DFT results

r2SCAN meta-GGA predicts that NaTlN (#12) has an energy above the ground-state hull of 45 meV per atom, a cohesive energy of 2.74 eV atom⁻¹, an electronic density of states at the Fermi level N(EF) of 0.32 per eV per atom, an unrenormalised electronic heat capacity coefficient of 2.28 mJ/(mol K²), a ρ_calc of 6.37 g cm⁻³ and a ΔEf with SOC of -0.116 eV atom⁻¹.
r²SCAN+rVV10 gives Rb3CeTh2Se6 (C2/m) an energy above the ground-state hull of 42 meV per atom, a cohesive energy of 4.82 eV atom⁻¹, an electronic density of states at the Fermi level N(EF) of 0.74 per eV per atom, an unrenormalised electronic heat capacity coefficient of 20.9 mJ/(mol K²), a ρ_calc of 5.79 g cm⁻³ and a ΔEf with SOC of -1.851 eV atom⁻¹.
r2SCAN meta-GGA gives PtAu₆Zn₁₀ (#162) an energy above the ground-state hull of 39 meV per atom, a cohesive energy of 2.64 eV atom⁻¹, an electronic density of states at the Fermi level N(EF) of 0.24 per eV per atom, an unrenormalised electronic heat capacity coefficient of 9.5 mJ/(mol K²), a ρ_calc of 12.59 g cm⁻³ and a ΔEf with SOC of -0.240 eV atom⁻¹.
r2SCAN meta-GGA predicts that CuRh₂Se₄ (#12) has an energy above the ground-state hull of 83 meV per atom, a cohesive energy of 3.95 eV atom⁻¹, an electronic density of states at the Fermi level N(EF) of 0.50 per eV per atom, an unrenormalised electronic heat capacity coefficient of 8.19 mJ/(mol K²) and a ρ_calc of 7.43 g cm⁻³. When CuRh2Se4 (Fd-3m) is measured, the Sommerfeld coefficient is 21.07 mJ/(mol K²) (at up to 6 K, from the heat capacity, on a polycrystal).
r2SCAN meta-GGA gives Ca₄Ni₄Sn₃ (#63) an energy above the ground-state hull of 22 meV per atom, a cohesive energy of 3.80 eV atom⁻¹, an electronic density of states at the Fermi level N(EF) of 0.49 per eV per atom, an unrenormalised electronic heat capacity coefficient of 12.6 mJ/(mol K²), a ρ_calc of 5.16 g cm⁻³ and a ΔEf with SOC of -0.461 eV atom⁻¹.
r2SCAN meta-GGA predicts that La₅CoGa₂ (#55) has an energy above the ground-state hull of 25 meV per atom, a cohesive energy of 4.13 eV atom⁻¹, an electronic density of states at the Fermi level N(EF) of 0.81 per eV per atom, an unrenormalised electronic heat capacity coefficient of 15.20 mJ/(mol K²) and a ρ_calc of 6.40 g cm⁻³.
r2SCAN meta-GGA gives NbNi₇As₂ (#139) an energy above the ground-state hull of 54 meV per atom, a cohesive energy of 4.68 eV atom⁻¹, an electronic density of states at the Fermi level N(EF) of 0.46 per eV per atom, an unrenormalised electronic heat capacity coefficient of 10.9 mJ/(mol K²) and a ρ_calc of 8.46 g cm⁻³.
r2SCAN meta-GGA gives Sr2Cu5Zn4 (Fmmm) an energy above the ground-state hull of 43 meV per atom, a cohesive energy of 2.76 eV atom⁻¹, an electronic density of states at the Fermi level N(EF) of 0.38 per eV per atom, an unrenormalised electronic heat capacity coefficient of 9.8 mJ/(mol K²) and a ρ_calc of 6.36 g cm⁻³.